First-principles data

compound; symmetry; method; result; experimental value
Ba5CrN5; C2/m, No. 12; r²SCAN+rVV10; net spin moment 0.00 μB/atom; -
cubic barium zirconium oxide; Pm-3m, No. 221; MS2; volume 14.8 Å3/atom; volume 14.73 Å³/atom (diffraction)